First-principles data

## Zr2Ti2VN5 (Imm2, orthorhombic)
GGA-PBEsol results
V/N: 10.2 Å³ per atom

## Hg3SnF6 (R-3, rhombohedral)
r2SCAN meta-GGA results
V/N: 17.9 Å³ per atom

## SrGaSnH (P3m1)
PBE+D3 results
V/N: 22.2 Å³ per atom
experiment: volume 22.59 Å³/atom (diffraction)

## CsSnSb (P212121, orthorhombic)
r2SCAN+rVV10 results
V/N: 44.8 Å³ per atom

## Li7Cr2O6F3 (C2/m)
r2SCAN meta-GGA results
V/N: 8.2 Å³ per atom

## Tl4Ti3F13 (P1)
r2SCAN+U results
V/N: 17.0 Å³ per atom

## ScAuGe (P63mc), +0.5% biaxial strain in the (0001) plane
PET-OMAD-S (machine-learned potential) results
V/N: 18.3 Å³ per atom
experiment: unstrained ScAuGe (P63mc): volume 18.34 Å³/atom (diffraction)

## Sr2Co2O5 (P4/nbm)
r2SCAN+U results
V/N: 13.0 Å³ per atom
experiment: Sr2Co2O5 (Ima2): volume 13.36 Å³/atom (diffraction)

## TiMoGe (P3m1, trigonal)
PET-OMat-S (machine-learned potential) results
V/N: 16.8 Å³ per atom

## Re3SnAs6 (Cmce, orthorhombic)
r2SCANh results
V/N: 17.2 Å³ per atom

## Tl2CdF4 (Pnnm, orthorhombic)
r2SCAN meta-GGA results
V/N: 19.8 Å³ per atom

## K9Ca3Rh4Si4 (Fmmm, orthorhombic)
r2SCAN meta-GGA results
V/N: 47.3 Å³ per atom

## YRu2 (Fd-3m, cubic)
GGA-PBE results
V/N: 17.9 Å³ per atom

## LuHfTaO6 (P-1)
HSE06 hybrid DFT results
V/N: 11.7 Å³ per atom

## 3R-AgScO2
r2SCAN+rVV10 results
V/N: 13.6 Å³ per atom

## wurtzite carborundum, (0001) biaxial strain, ε = +3%
GFN1-xTB (tight binding) results
V/N: 11.9 Å³ per atom
experiment: unstrained SiC (P63mc): volume 10.34 Å³/atom (diffraction)